Hg<sub>2</sub>B (space group P-3m1) by HSE06 -> mean atomic volume 18.8 Å³/atom
VW (space group Cmmm) by r2SCAN -> mean atomic volume 14.6 Å³/atom
GaAl4N5 (space group Imm2), +0.5% uniaxial strain along [100] by r2SCAN -> mean atomic volume 10.6 Å³/atom
Lu<sub>3</sub>Ni<sub>2</sub>Au (space group P4/mmm) by MACE-MPA-0 (machine-learned potential) -> mean atomic volume 19.5 Å³/atom
PrAuPb (space group P6<sub>3</sub>/mmc) by r2SCAN -> mean atomic volume 26.8 Å³/atom
C<sub>14</sub>H<sub>12</sub>N<sub>2</sub>O<sub>10</sub>Pd (space group P-1) by r2SCAN+rVV10 -> mean atomic volume 9.7 Å³/atom
Ag<sub>2</sub>PbZrS<sub>2</sub>Se<sub>2</sub> (space group C2) by r2SCAN -> mean atomic volume 26.2 Å³/atom
Zn<sub>2</sub>TaN<sub>3</sub> (space group Cmc2<sub>1</sub>) by r2SCAN -> mean atomic volume 12.6 Å³/atom
Y<sub>4</sub>CuZn<sub>3</sub> (space group P4/mmm) by r2SCAN -> mean atomic volume 22.2 Å³/atom
BaSi<sub>6</sub>N<sub>8</sub> (space group Imm2) by r2SCAN+rVV10 -> mean atomic volume 11.9 Å³/atom
Pd<sub>5</sub>PbAs (space group P4/mmm), -2.4% biaxial strain in the (001) plane by r2SCAN -> mean atomic volume 16.5 Å³/atom
Sc2Mg3Co3 (space group R-3m) by r2SCAN -> mean atomic volume 17.7 Å³/atom
B2 LuIr (space group Pm-3m) by HSEsol -> mean atomic volume 18.2 Å³/atom [lab value: volume = 18.46 Å³/atom (diffraction)]
Rh2 Si2 U1 (space group Fmmm, no. 69) by SevenNet-l3i5 (machine-learned potential) -> mean atomic volume 16.3 Å³/atom [lab value: Rh2 Si2 U1 (I4/mmm): volume = 16.10 Å³/atom (diffraction)]
Zr<sub>3</sub>Fe<sub>2</sub>Cu (space group Cmmm) by PBEsol -> mean atomic volume 15.8 Å³/atom
CoNiSi<sub>4</sub> (space group R-3m) by r2SCAN -> mean atomic volume 12.7 Å³/atom
NaAg<sub>2</sub>SbO<sub>4</sub> (space group P4<sub>1</sub>22) by r2SCAN -> mean atomic volume 13.6 Å³/atom
VN<sub>2</sub>O<sub>7</sub> (space group P2<sub>1</sub>/c) by r2SCAN+U+rVV10 -> mean atomic volume 12.9 Å³/atom
BaSr<sub>17</sub> (space group C2/m) by r2SCAN -> mean atomic volume 57.8 Å³/atom
ordered Sr<sub>0.75</sub>Ca<sub>0.25</sub>Se<sub>2</sub> (space group P2), +1.6% uniaxial strain along [001] by PBEsol -> mean atomic volume 27.2 Å³/atom
Ca3Pt9SiB2 (space group P-3m1) by r2SCAN -> mean atomic volume 16.8 Å³/atom
Zr<sub>6</sub>GeP<sub>2</sub> (space group P-62m) by r2SCAN -> mean atomic volume 19.2 Å³/atom
K<sub>2</sub>HgSiSSe<sub>3</sub> (space group Cm) by HSE06 -> mean atomic volume 28.7 Å³/atom
MgHg(SeO<sub>4</sub>)<sub>2</sub> (space group C2/m) by r2SCAN -> mean atomic volume 14.0 Å³/atom